Simulation summary

| compound | space group | functional | V/N [Å³/atom] | experiment |
|---|---|---|---|---|
| Ag3Pd2Sc3 | P-62m | r2SCAN | 18.8 | - |
| V2W | I4/mmm | TM | 14.1 | - |
| Cs4Mg2SiSn | Amm2 | LC-ωPBE+SOC | 44.1 | - |
| BiIn4S3 | I4/mmm | HSE06 | 24.6 | - |
| Ag2AsKSSe3 | Cm | r2SCAN+rVV10 | 25.4 | - |
| AlIrSi6 | R-3m | r2SCAN | 18.6 | - |
| O12PbPu3Tl4 | Im-3m | r2SCAN | 16.4 | - |
| Al2O5Si | Cmcm | r2SCAN | 9.2 | Al2O5Si (P-1): volume 9.19 Å³/atom (diffraction) |